According to GGA-PBEsol, lead on the silicon site (Pb_Si) in CuBaSi2P3 (No. 11) (substitution level 1/8) has a substitution energy of 1.8 eV. At the r2SCAN meta-GGA level, Al2Rh3Zr (No. 123) shows an absolute value of the nuclear quadrupole coupling constant of aluminum of 1.13 MHz and a highest nuclear quadrupole resonance frequency of aluminum of 0.339 MHz. At the r2SCAN meta-GGA level, Sn7CuTi10 (No. 162) shows a closest Ti–Cu contact distance of 2.63 Å, a closest Ti–Sn contact distance of 2.70 Å and a d_NN(Ti–Ti) of 2.80 Å. At the r2SCAN meta-GGA level, TiHfSi2 (No. 11) shows a free-carrier plasma energy without interband screening of 2.66 eV, a minimum unscreened plasma energy over polarizations of 2.59 eV, a position of the lowest plasmon resonance of 18.78 eV, an absorptance averaged over the solar spectrum in the opaque limit of 46 %, a visible light transmittance of a 10 nm film of 27 % and a hyperbolic spectral bandwidth Δ(ħω) of 0.00 eV. According to r2SCAN meta-GGA, oxygen diffusing interstitially in ZnTe (-2 charge state) has a migration barrier in all three dimensions of 1.91 eV. According to HSE06+D3, NdPd3H4 (Imm2) has a ρ of 9.28 g/cm^3. At the LAK level, Zn2Cd2MgSe5 (No. 119) shows a computed band gap E_g of 1.9 eV. At the r2SCAN meta-GGA level, the 99Ru Mössbauer spectrum of V5RuGa2 (P-4m2) shows a Ru isomer shift relative to Ru metal of -0.07 mm/s, a Ru Mössbauer quadrupole coupling constant e²qQ of 0.79 mm/s, a V_zz(Ru) of 10.3 ×10²¹ V/m² and an asymmetry parameter η of the Ru EFG tensor of 0.00. At the r2SCAN+rVV10 level, Cs3Rb2H5 (C2/m) shows a distance to the convex hull of 66 meV/atom, a cohesive energy of the solid of 1.79 eV per atom and a ρ of 3.26 g/cm^3. According to r2SCAN meta-GGA, MnAgOSe (No. 129) has a Bader volume averaged over Ag sites of 18.4 Å³, a Bader volume averaged over Mn sites of 11.2 Å³, a Bader volume averaged over O sites of 14.9 Å³ and a Bader volume averaged over Se sites of 31.1 Å³. According to r2SCAN meta-GGA, Pt5As (No. 12) has a formation energy of -0.1 eV per atom. At the r2SCAN meta-GGA level, RhNi4Sc5 (No. 123) shows a computed band gap E_g of 0.0 eV. According to HSE06+SOC, n-type conduction in Ga4MgO7 (No. 15) has a thermoelectric power at 900 K and a carrier density of 1e+18 cm⁻³ of -498 uV/K, a thermoelectric power at 900 K and a carrier density of 1e+19 cm⁻³ of -302 uV/K and a thermoelectric power at 900 K and a carrier density of 1e+20 cm⁻³ of -128 uV/K. According to HSE06 hybrid DFT, RuLa2LiO6 (No. 12) has an average volume per atom of 12 Å³/atom. Measurements on RuLa2LiO6 (P21/c) find a volume of 12.20 Å³/atom (diffraction). According to r2SCAN meta-GGA, Pd4Ti2ZrAs4 (No. 6) has a Fermi-level density of states of 0.17 per eV per atom. According to r2SCAN with HSE06 band edges, fluorine on the oxygen site (F_O) in hexagonal delafossite CuYO2 (in the growth limit that most favours this defect) has an energy of formation for net charge +1 with the electron chemical potential at the VBM of 0.35 eV, an energy of formation for net charge 0 with the electron chemical potential at the VBM of 2.87 eV and an energy of formation for net charge -1 with the electron chemical potential at the VBM of 5.47 eV.